Simulation summary

DFT-HSE06 predicts that tetragonal perovskite SrHfO₃ has a calculated band gap of 5.7 eV. In the lab, SrHfO3 (cubic perovskite, Pm-3m) shows a band gap of 6.1 eV. DFT-HSE06 predicts that TiSiO4 (I-4m2) has a calculated smallest direct gap of 3.982 eV. DFT-r2SCAN predicts that Mg₃Ni₂Cu₃Sb₃ (magnesium nickel copper antimonide) (#156) has a density of 6.42 g/cm³, an energy above competing phases of 171 meV/atom, a cohesive energy of 3.23 eV/atom and a states at Fermi level of 0.21 per eV per atom. PBE+D3(BJ) gives perovskite KMgF₃ (#221) a formation energy of -3.4 eV per atom. PBEsol+DMFT at 600 K, paramagnetic predicts that KNiMn3O8 (R-3m) (double counting: following, kelvin: 600) has a gap of the paramagnet by DMFT of 0.0 eV, a paramagnet's largest lasting local moment along one axis by DMFT of 2.9 μB and a largest instantaneous local moment along one axis by DMFT of 3.12 μB. isotropic Eliashberg theory in PBEsol predicts that LaCuAl4Si2 (P4/mmm) has a superconducting temperature by isotropic Eliashberg theory of 2.4 K. r2SCAN+rVV10 gives TaOICl (#12) a density of 6.24 g/cm³, an energy above competing phases of 14 meV/atom and a cohesive energy of 5.30 eV/atom. PBE+D3(BJ) predicts that a sheet of 1T-SnS₂ (4 layers) has a cleavage energy of 0.3 J/m². DFT-HSE06 predicts that Tl₄Ta₂Se₁₁ (thallium tantalum selenide) (#2) has a calculated least direct gap of 1.69 eV. DFT-PBEsol predicts that ordered ZnS₀.₇₅Se₀.₂₅ (#215) has a lowest optical phonon at the zone centre (negative if imaginary) of 83.56 cm⁻¹, a mean lattice thermal conductivity at 300 K of 20.84 W/(m K) and a mean lattice thermal conductivity at 300 K with a single isotope of each element of 22.23 W/(m K). DFT-PBEsol gives KMgP (potassium magnesium phosphide) (#129) a bulk modulus of 32 GPa. DFT-r2SCAN gives PdCuSn2 (P-3m1) an elastic constant C13 of 76.51 GPa, an elastic constant C33 of 164.6 GPa, an elastic constant C44 of 61.85 GPa, a Drude plasma energy (mean over directions) of 7.414 eV, a Drude plasma energy (in the basal plane) of 7.901 eV and a Drude plasma energy (along c) of 6.329 eV. DFT-r2SCAN gives B2 MnZn (Pm-3m) a density of 7.09 g/cm³, a cohesive energy of 2.46 eV/atom and a states at Fermi level of 0.38 per eV per atom. DFT (LDA) gives a (112̄0) slab of Ca₂SbCl (#156) (11.4 Å film) a surface ionization energy of 4.2 eV. DFT-r2SCAN gives intermetallic RhAgCu₂ (#156) a calculated band gap of 0.0 eV. r2SCAN+U gives KFe₂InO₅ (potassium iron indium oxide) (#15) a density of 4.78 g/cm³. the Bethe-Salpeter equation (on r2SCAN's bands) predicts that cotunnite-type SnCl₂ has a total oscillator strength of the first bright exciton of 1.24 per nm³, a height of the lowest singlet exciton above the lowest triplet of 395.5 meV, a best-polarised oscillator strength of the first bright exciton of 3.7 per nm³, a binding energy of the lowest singlet exciton by the Bethe-Salpeter equation of 0.519 eV and a height of the first bright exciton above the lowest singlet of 106 meV. DFT-r2SCAN gives AuIn2 (Fmm2) a formation energy of -0.2 eV per atom. Experimentally, AuIn2 (Fm-3m) has a formation enthalpy of -18 kcal/mol (298.15 K). PET-OMAD-S (machine-learned potential) gives InAl₂P₃ (indium aluminum phosphide) (#119) a formation energy of -0.4 eV per atom. DFT-r2SCAN predicts that KTaB₄ (potassium tantalum boride) (#191) has a density of 6.42 g/cm³, an energy above competing phases of 81 meV/atom, a cohesive energy of 5.94 eV/atom and a states at Fermi level of 0.11 per eV per atom. rigid-ion Morse (force field) gives rocksalt MgO (+2% biaxial strain in the (111) plane) an energy relative to the unstrained cell of 7.779 meV/atom and a mean in-plane stress, positive in tension of 6.329 GPa. r2SCAN+U gives RaFeO₃ (radium iron oxide) (#164) a formation energy of -2.1 eV per atom. r2SCAN+rVV10 predicts that ICl (#14) has a volume of 33 Å³ per atom. As measured, it has a volume of 35.72 Å³/atom (diffraction). DFT (LDA) predicts that Be(SCN)₂ (#5) has a density of 1.70 g/cm³.